{"formula": "trigonal ZnCdMgS3", "sg": "P3m1", "case": "(0001)-plane biaxial strain: -3.6%", "xc": "HSEsol", "calculated minimum direct band gap [eV]": 2.621}
{"formula": "rhombohedral HgMgO2", "sg": "R-3m", "case": "+2.4% [0001] uniaxial strain", "xc": "HSE06", "calculated minimum direct band gap [eV]": 3.530}
{"formula": "rhombohedral CdCaC2O6", "sg": "R-3", "xc": "GW (G0W0@PBEsol)", "calculated minimum direct band gap [eV]": 6.831}
{"formula": "YNbO4", "sg": "P2/c", "case": "at 7.5 GPa", "xc": "HSE06", "calculated minimum direct band gap [eV]": 5.373, "measured": "YNbO4 (monoclinic fergusonite, C2/c) at ambient pressure: band gap 4.55 eV (powder, UV-vis diffuse reflectance)"}
{"formula": "monoclinic Ca3PBrI2", "sg": "Pm", "xc": "HISS+SOC", "calculated minimum direct band gap [eV]": 3.333}
{"formula": "monoclinic YLaK2O4", "sg": "P2/m", "xc": "HSE06", "calculated minimum direct band gap [eV]": 5.106, "optical transition energy (median) [eV]": 10.86}
{"formula": "Sn4GeS4Se6", "sg": "P3m1", "xc": "HSE06+D3", "calculated minimum direct band gap [eV]": 1.131, "directionally averaged hole effective mass (harmonic mean) [m0]": 0.524}
{"formula": "Ag3P11", "sg": "Cm", "xc": "AM05", "calculated minimum direct band gap [eV]": 1.134}
{"formula": "rhombohedral Ga3NO3", "sg": "R-3m", "case": "in the Al3NO3 lattice", "xc": "r2SCAN", "calculated minimum direct band gap [eV]": 3.302}
{"formula": "rhombohedral Zn5Cd2S4Se3", "sg": "R3m", "xc": "B3LYP", "calculated minimum direct band gap [eV]": 1.976}
{"formula": "rhombohedral LaLiSe2", "sg": "R-3m", "xc": "r2SCAN", "calculated minimum direct band gap [eV]": 2.852}
{"formula": "monoclinic SrO2", "sg": "C2/c", "case": "pressure: 10 GPa", "xc": "DD-RSH-CAM", "calculated minimum direct band gap [eV]": 6.525}